[r2SCAN meta-GGA] orthorhombic V6W5Cr (Immm): mean Bader effective charge QB of V = 0.70 e, mean Bader effective charge QB of W = -0.84 e, mean Bader effective charge QB of Cr = -0.02 e
[r2SCAN+rVV10 shifted to the HSE06 gap] monoclinic RbLiPaS3 (P21/m): n(0) = 2.07, high-frequency dielectric constant ε∞ = 4.27, refractive index at 589 nm = 2.24, birefringence in the long-wavelength limit = 0.170, birefringence at 589 nm = 0.322, direct absorption edge (α = 1 μm⁻¹) = 2.18 eV
[r2SCAN meta-GGA] orthorhombic ThCo2GeC (Cmcm): electronic DOS at the Fermi energy = 0.54 per eV per atom
[HSE06 hybrid DFT] rhombohedral LaAlO3 (R-3c), F substitutional on O (F_O) (remark: shallow levels aren't counted): only thermodynamically stable charge state = 1 e
[r2SCAN+SOC] monoclinic ScSeS (C2/m), p-type conduction (remark: The undoped crystal's own electrons and holes change the coefficient by 10 μV/K or more up to 10¹⁹ per cm³ at 600 K and up to 10²⁰ at 900 K, and the second set's often at heavier doping and lower temperature too. Those values hang on the gap, and on giving electrons and holes the same relaxation time. r2SCAN usually makes a gap too narrow. HSE06 gives these bands a gap of 0.89 eV): Seebeck coefficient at 900 K and a carrier concentration of 1e+18 cm⁻³ = 9 μV/K, Seebeck coefficient at 900 K and a carrier concentration of 1e+19 cm⁻³ = 87 μV/K, Seebeck coefficient at 900 K and a carrier concentration of 1e+20 cm⁻³ = 302 μV/K, Seebeck coefficient at 900 K and a carrier concentration of 1e+21 cm⁻³ = 160 μV/K
[r2SCAN meta-GGA] AgGa6Sn (P-1): ρλ along the worst axis = 11.6 ×10⁻¹⁶ Ω m²
[BLYP] bcc Li: elastic tensor component C33 = 14.8 GPa, elastic tensor component C44 = 11.2 GPa, elastic tensor component C66 = 11.2 GPa [observed: C44 = 8.78 GPa (bcc, single crystal, 298 K)]
[r2SCAN meta-GGA] cubic SrNiGe (P213): L* value = 79, a* value = -2, CIELAB yellow-blue coordinate b* = 4, colour coordinate C* (CIELAB) = 4
[r2SCAN meta-GGA] hexagonal Zr4SnC2Bi (P-6m2): V/N = 18.5 Å³/atom
[rVV10] L21 Fe2MnSi: site-resolved spin magnetic moment of Fe = 0.60 μB, site-resolved spin magnetic moment of Mn = 2.36 μB [observed: ordered moment = 2.3 μB (L2_1 full Heusler, for Mn, neutron diffraction)]
[DFT-LDA] rhombohedral ordered Hg0.8Zn0.2Se0.4Te0.6 (R3m), +3% shear strain between [0001] and [1-100]: E_strain = 1.105 meV per atom, shear component of the stress tensor = 0.385 GPa
[r2SCAN+rVV10] orthorhombic perovskite BaTiO3(100) with a rutile-type IrO2(110) overlayer: closest atomic contact across the interface = 1.91 Å, interface dipole Δ = 0.646 eV
[r2SCAN+U] NiMnTeO6 (P42nm): net magnetization = 0.63 T
[r2SCAN+SOC] Sr5Bi2OS (P4/mmm) (remark: The undoped crystal's own electrons and holes change the coefficient by 10 μV/K or more up to 10¹⁸ per cm³ at 900 K, and the second set's often at heavier doping and lower temperature too. Those values hang on the gap, and on giving electrons and holes the same relaxation time. r2SCAN usually makes a gap too narrow): intrinsic electron or hole concentration at 600 K = 1.4e+16 cm⁻³, intrinsic electron or hole concentration at 900 K = 3.2e+17 cm⁻³
[PBEsol+SOC] tetragonal CrRh2Pb (I4/mmm): magnetic moment = 0.00 μB/atom
[r2SCAN meta-GGA] orthorhombic MgRh2Pt (Imma): Vzz(Mg) = 1.04 ×10²¹ V/m², EFG asymmetry (Mg) = 0.05, Mg quadrupolar coupling magnitude = 5.00 MHz, Mg NQR frequency ν_NQR (highest line) = 1.50 MHz
[r2SCAN+U shifted to the HSE06 gap] monoclinic Ca6Co3ScO12 (C2): n (E ∥ b, λ = 589 nm) = 2.09, refractive index at 34° from [001] at a wavelength of 589 nm = 2.09, refractive index at 589 nm in a direction 37° from the a axis = 2.33
[r2SCAN meta-GGA] monoclinic Ca4Zn2As2BiSb (Cm): hole effective mass mh* harmonically averaged over directions = 0.337 mₑ
[r2SCAN+rVV10 with HSE06 band edges] P-3m1 Ta2C(0001) on Pbcn CaNb2O6(010) (remark: this method failed a lab check: a barrier's change between two metals on one substrate): n-SBH = 1.03 eV, p-SBH = 4.25 eV
[r2SCAN with HSE06 band edges] scheelite LuNbO4 (I41/a), Nb-on-Lu antisite (Nb_Lu) (remark: further charges may be stable): PL FWHM (300 K, hole capture, initial charge +1) = 0.62 eV
[r2SCAN+U] triclinic NiSbF5 (P-1): mean Bader effective charge QB of Ni = 1.51 e, mean Bader effective charge QB of Sb = 2.24 e, mean Bader effective charge QB of F = -0.75 e
[r2SCAN+rVV10, harmonic] Rb4O (Cmmm): softest optical mode frequency at the Γ point (r2SCAN, negative for an unstable mode) = 8 cm^-1, ω_max(Γ) (r2SCAN, no LO-TO splitting) = 250 cm^-1, ω_min at cell-doubling q-points (r2SCAN, negative if imaginary) = 5 cm^-1, frequency of the leading phonon instability in r²SCAN (negative, 0 if no mode is unstable) = 0 cm^-1, highest phonon frequency calculated with r2SCAN = 250 cm^-1, average phonon frequency (r2SCAN) = 88 cm^-1
[HSE06 hybrid DFT] orthorhombic PtZnSi (Pnma): theoretical E_gap = 0.00 eV
[DFT-LDA] cubic YCuO3 (Pm-3m): theoretical E_gap = 0.00 eV